crystal, space group, system, functional, result, observed
rock-salt calcium sulphide, "Fm-3m, #225", -, PBEsol on HSE06 bands+SOC, "electron mobility at 300 K (mean over directions) 79.70 cm²/(V s); electron mobility at 300 K (in the strained plane, on average) 79.70 cm²/(V s); electron mobility at 300 K (normal to the strained plane) 79.70 cm²/(V s)", -
ZnSiN2, P3m1, +1% biaxial strain in the (0001) plane, PBEsol on HSE06 bands+SOC, "electron mobility at 300 K (mean over directions) 449.5 cm²/(V s); electron mobility at 300 K (in the strained plane, on average) 483.0 cm²/(V s); electron mobility at 300 K (normal to the strained plane) 382.3 cm²/(V s); hole mobility at 300 K (mean over directions) 28.33 cm²/(V s); hole mobility at 300 K (in the strained plane, on average) 36.54 cm²/(V s); hole mobility at 300 K (normal to the strained plane) 11.90 cm²/(V s)", -
berndtite (tin(IV) sulfide), "P-3m1, #164", under 4.5 GPa, PBEsol on HSE06 bands+SOC, electron mobility at 300 K (mean over directions) 165.3 cm²/(V s); electron mobility at 300 K (in the basal plane) 146.8 cm²/(V s); electron mobility at 300 K (along c) 202.2 cm²/(V s); hole mobility at 300 K (mean over directions) 48.05 cm²/(V s); hole mobility at 300 K (in the basal plane) 18.48 cm²/(V s); hole mobility at 300 K (along c) 107.2 cm²/(V s), "SnS2 (P-3m1): electron mobility 46 cm²/(V s) (single crystal, 298 K, n-type, vapor transport, annealed 500 C in <1 atm sulfur); SnS2 (P-3m1) at ambient pressure: electron mobility 50 cm²/(V s) (single crystal), electron mobility 51.5 cm²/(V s) (295 K, Hall mobility, highest value in a review's table)"
MoSi2-type OsAl2, -, -, PBEsol on HSE06 bands+SOC, "electron mobility at 300 K (mean over directions) 107.2 cm²/(V s); electron mobility at 300 K (in the basal plane) 99.10 cm²/(V s); electron mobility at 300 K (along c) 123.4 cm²/(V s); electron mobility at 300 K (in the strained plane, on average) 111.2 cm²/(V s); electron mobility at 300 K (normal to the strained plane) 99.10 cm²/(V s)", -
2H-carborundum, -, under 5 GPa, PBEsol on HSE06 bands+SOC, electron mobility at 300 K (mean over directions) 1607 cm²/(V s); electron mobility at 300 K (along c) 2096 cm²/(V s); hole mobility at 300 K (mean over directions) 127.3 cm²/(V s); hole mobility at 300 K (in the basal plane) 134.1 cm²/(V s); hole mobility at 300 K (along c) 113.8 cm²/(V s), "SiC (4H, P63mc): hole mobility 115 cm²/(V s) (along c, 298 K, light doping, 1e14 cm-3); SiC (4H, P63mc) at ambient pressure: electron mobility 1020 cm²/(V s), electron mobility 0.1 m²/(V s) (along c), hole mobility 120 cm²/(V s) (in the basal plane, 298 K); SiC (phase not stated) at ambient pressure: hole mobility 40 cm²/(V s) (300 K, drift mobility, purest material)"
tetragonal Sr2ZnN2, "I4/mmm, #139", -, PBEsol on HSE06 bands+SOC, electron mobility at 300 K (mean over directions) 85.24 cm²/(V s); electron mobility at 300 K (in the basal plane) 56.24 cm²/(V s); electron mobility at 300 K (along c) 143.2 cm²/(V s), -
CuAu-ordered GaAlN2, P-4m2, -, PBEsol on HSE06 bands+SOC, "electron mobility at 300 K (mean over directions) 938.5 cm²/(V s); electron mobility at 300 K (in the basal plane) 999.4 cm²/(V s); electron mobility at 300 K (along c) 816.7 cm²/(V s); electron mobility at 300 K (in the strained plane, on average) 999.4 cm²/(V s); electron mobility at 300 K (normal to the strained plane) 816.7 cm²/(V s); hole mobility at 300 K (mean over directions) 63.23 cm²/(V s)", "Al0.5Ga0.5N (alloy, P63mc): electron mobility 74 cm²/(V s) (film, 4.4e+18 carriers per cm³, n-type, Si-In co-doped); Al0.5Ga0.5N (alloy, wurtzite, P63mc): hole mobility 2.7 cm²/(V s) (film, 2.2e+17 carriers per cm³, p-type, Mg-doped, on AlN/sapphire template)"
HP3-silicon(IV) sulfide, -, -, PBEsol on HSE06 bands+SOC, "electron mobility at 300 K (mean over directions) 126.4 cm²/(V s); electron mobility at 300 K (in the basal plane) 114.5 cm²/(V s); electron mobility at 300 K (along c) 150.2 cm²/(V s); electron mobility at 300 K (in the strained plane, on average) 114.5 cm²/(V s); electron mobility at 300 K (normal to the strained plane) 150.2 cm²/(V s); hole mobility at 300 K (mean over directions) 23.27 cm²/(V s)", -
tetragonal AlB3N4, "P-4m2, #115", ε_biax = -2.25% in the (100) plane, PBEsol on HSE06 bands+SOC, "electron mobility at 300 K (mean over directions) 377.2 cm²/(V s); electron mobility at 300 K (in the strained plane, on average) 413.0 cm²/(V s); electron mobility at 300 K (normal to the strained plane) 305.6 cm²/(V s); hole mobility at 300 K (mean over directions) 73.03 cm²/(V s); hole mobility at 300 K (in the strained plane, on average) 102.0 cm²/(V s); hole mobility at 300 K (normal to the strained plane) 15.20 cm²/(V s)", -
zinc-blende ZnO, -, under 3 GPa, PBEsol on HSE06 bands+SOC, electron mobility at 300 K (mean over directions) 284.7 cm²/(V s), "ZnO (adamantine, P63mc) at ambient pressure: electron mobility 200 cm²/(V s) (300 K, Hall mobility)"
AlSb (aluminium antimonide), -, uniaxial strain ∥ [001]: +3%, PBEsol on HSE06 bands+SOC, "electron mobility at 300 K (mean over directions) 436.6 cm²/(V s); electron mobility at 300 K (along the stress) 587.3 cm²/(V s); electron mobility at 300 K (across the stress, on average) 361.3 cm²/(V s); hole mobility at 300 K (mean over directions) 1024 cm²/(V s); hole mobility at 300 K (along the stress) 692.8 cm²/(V s); hole mobility at 300 K (across the stress, on average) 1189 cm²/(V s)", "unstrained AlSb (ZnS type, F-43m): electron mobility 200 cm²/(V s), hole mobility 420 cm²/(V s)"
AlAs (aluminium arsenide), -, under 4 GPa, PBEsol on HSE06 bands+SOC, electron mobility at 300 K (mean over directions) 534.0 cm²/(V s); hole mobility at 300 K (mean over directions) 201.4 cm²/(V s), "AlAs (F-43m) at ambient pressure: hole mobility 100 cm²/(V s) (300 K); AlAs (cubic, F-43m) at ambient pressure: electron mobility 180 cm²/(V s) (300 K)"